Ba2Mg4ZnGa3 [P-4m2]
functional: r²SCAN
interband ε_2 at 3 eV: 13
interband ε_2 at 5 eV: 3.6

TlNi3O6 [C2/m]
functional: r²SCAN+U shifted to the HSE06 gap
calculated blueshift of the absorption onset from the bandgap: 0.23 eV
direct-transition absorption onset at α = 10 × 10⁴ cm⁻¹: 2.18 eV
direct absorption coefficient at 589 nm: 6.9 per μm
ideal solar cell efficiency for a 0.5 μm thick absorber with direct absorption only: 20.5 %

2H-WS2 [P6_3/mmc]
functional: r²SCAN + spin-orbit coupling
remark: The undoped crystal's own electrons and holes change the coefficient by 10 μV/K or more up to 10¹⁸ per cm³ at 900 K, and the second set's often at heavier doping and lower temperature too. Those values hang on the gap, and on giving electrons and holes the same relaxation time. r2SCAN usually makes a gap too narrow. HSE06 gives these bands a gap of 1.60 eV
a-axis electrical conductivity per relaxation time σ/τ of the undoped material at 600 K: 0.00011 ×10¹⁸ per Ω m s
a-axis electrical conductivity per relaxation time σ/τ of the undoped material at 900 K: 0.0090 ×10¹⁸ per Ω m s
intrinsic σ/τ along c at 600 K: 9.3e-05 ×10¹⁸ per Ω m s
intrinsic σ/τ along c at 900 K: 0.0074 ×10¹⁸ per Ω m s

CdGeP2 chalcopyrite
functional: HSE06
volume per atom: 22.5 A^3/atom
experiment: volume = 22.15 Å³/atom (diffraction)

B11 TiAu [P4/nmm]
functional: rev-vdW-DF2
formation energy per atom: -0.46 eV/atom

TiNi6Si [P4/mmm]
functional: PBEsol
volume per atom: 10.8 A^3/atom

C6H16N2O6 [P21]
functional: r²SCAN+rVV10
electron DOS effective mass: 13 m0
300 K effective density of conduction-band states N_C: 1.1e+21 cm⁻³
splitting between the lowest and second-lowest conduction bands: 0.00 eV
hole eff. mass: 9.4 m0
hole density-of-states effective mass: 13 m0
effective density of states in the valence band at 300 K: 1.2e+21 cm⁻³

LaTa3O9 [Pnma], hole carriers
functional: r²SCAN + spin-orbit coupling
thermoelectric power (TEP) at 900 K with doping of 1e+18 per cubic centimetre: 768 uV/K
thermoelectric power (TEP) at 900 K with doping of 1e+19 per cubic centimetre: 570 uV/K
thermoelectric power (TEP) at 900 K with doping of 1e+20 per cubic centimetre: 372 uV/K
thermoelectric power (TEP) at 900 K with doping of 1e+21 per cubic centimetre: 182 uV/K

W4MoCr [P4/mmm]
functional: r²SCAN
interband ε_2 at 0.5 eV: 51
interband ε_2 at 0.75 eV: 38
interband ε_2 at 1 eV: 26
interband ε_2 at 1.25 eV: 24
interband ε_2 at 1.5 eV: 28
interband ε_2 at 2 eV: 27

FePtNi [I4mm], +1.6% biaxial strain in the (110) plane
functional: MS1
volume per atom: 12.7 A^3/atom

Pt8In2P [P4/mmm]
functional: r²SCAN
second-order elastic constant C11: 296 GPa
second-order elastic constant C12: 209 GPa
second-order elastic constant C13: 172 GPa
second-order elastic constant C33: 314 GPa
second-order elastic constant C44: 62.4 GPa
second-order elastic constant C66: 115 GPa

Tb3WB7 [Cmcm], holes
functional: r²SCAN + spin-orbit coupling
remark: The undoped crystal's own electrons and holes change the coefficient by 10 μV/K or more up to 10²¹ per cm³ at 300 K, up to 10²¹ at 600 K and up to 10²¹ at 900 K, and the second set's often at heavier doping and lower temperature too. Those values, of which some even have their sign reversed, hang on the overlap, and on giving electrons and holes the same relaxation time. r2SCAN can close a real gap. In the DFT code and without spin-orbit coupling, HSE06 gives these bands no gap
thermoelectric power (TEP) at 900 K with doping of 1e+18 per cubic centimetre: 0 uV/K
thermoelectric power (TEP) at 900 K with doping of 1e+19 per cubic centimetre: 0 uV/K
thermoelectric power (TEP) at 900 K with doping of 1e+20 per cubic centimetre: 3 uV/K
thermoelectric power (TEP) at 900 K with doping of 1e+21 per cubic centimetre: 28 uV/K

TaCu2Zn [P4/mmm]
functional: r²SCAN
calculated bandgap: 0.00 eV

Sr6TiO8 [Fm-3m], V_O center, 24e site at (0.2, 0, 0), most favorable growth conditions for the defect
functional: r²SCAN with HSE06 band edges
remark: further charges may be stable
formation energy with the Fermi level at midgap: -1.54 eV

V5CrSi2(110) slab [P-4m2], half a layer of Si termination above 2 V
functional: r²SCAN
surface energy σ: 2.72 J m-2

CaInSiH [P3m1]
functional: HISS
frequency of the lowest Γ-point optical mode (negative values denote imaginary frequencies): 122.5 1/cm